Reported measurements

According to lab measurements, Co (αCo (fcc), Fm-3m, 4 atoms per cell) has a cell volume of 44.52 Å³.

According to lab measurements, Na6MnCl8 (Mg6MnO8 type, Fm-3m, Z = 4, powder, 300 K, X-ray and neutron diffraction) has a cell volume of 1415 Å³.

According to lab measurements, TaCo3 (Pm-3m, 4 atoms per cell, diffraction) has a cell volume of 49.43 Å³.

According to lab measurements, Mg3V2Si3O12 (Ia-3d, 160 atoms per cell, diffraction) has a cell volume of 1593 Å³.

According to lab measurements, C4H11PO6N2 (P21, 48 atoms per cell, 295 K, diffraction) has a cell volume of 460.1 Å³.

According to lab measurements, Tm3Sb (P42/n, Z = 8, 273 K, diffraction) has a cell volume of 895.1 Å³.

In the laboratory, CuH6C2NO2F2 (C2/c, 112 atoms per cell, 298 K, diffraction) shows a cell volume of 1081 Å³.

According to lab measurements, C6H8ON2S (P21/c, 72 atoms per cell, 150 K, diffraction) has a cell volume of 744 Å³.

In the laboratory, C11H5F4NO (P-1, 44 atoms per cell, 93 K, diffraction) shows a cell volume of 456.5 Å³.

In the laboratory, ZnGeP2 (I-42d, 16 atoms per cell, diffraction) shows a cell volume of 320.8 Å³.

According to lab measurements, HPbClO (C2/m, Z = 4, diffraction) has a cell volume of 279.9 Å³.

In the laboratory, CuH2Pb2Br3O2 (I41/acd, 160 atoms per cell, 298 K, diffraction) shows a cell volume of 3183 Å³.

In the laboratory, YbS (Fm-3m, 8 atoms per cell) shows a cell volume of 184.6 Å³.

According to lab measurements, LuFe2Ge2 (I4/mmm, Z = 2, powder XRD) has a cell volume of 158.2 Å³.

In the laboratory, H7C6NO2 (R-3, hexagonal axes, Z = 18, 90 K, diffraction) shows a cell volume of 2822 Å³.

According to lab measurements, MgTb (Pm-3m, 2 atoms per cell, experiment quoted from Pearson's Handbook) has a cell volume of 54.05 Å³.

According to lab measurements, K4CaU3O12 (B-site ordered perovskite, Im-3m, Z = 2) has a cell volume of 610.4 Å³.

According to lab measurements, PrRhZn (Pnma, Z = 8, single crystal, single-crystal X-ray diffraction) has a cell volume of 478.3 Å³.

According to lab measurements, FeCr2O4 (spinel, Fd-3m, 56 atoms per cell) has a cell volume of 583.9 Å³.

According to lab measurements, SiO2 (stishovite, P42/mnm, Z = 2) has a cell volume of 47.33 Å³.

In the laboratory, C8H10CdO12 (P-1, 31 atoms per cell, 291 K, diffraction) shows a cell volume of 309.6 Å³.

According to lab measurements, Y3Os4Ge13 (Pr3Rh4Sn13 type, Pm-3n, 40 atoms per cell) has a cell volume of 725.4 Å³.

According to lab measurements, BN (hexagonal B12, P63/mmc, 4 atoms per cell) has a cell volume of 36.85 Å³.

According to lab measurements, Mn2Ti4O (Fe3W3C type (eta-carbide), Fd-3m, Z = 16) has a cell volume of 1439 Å³.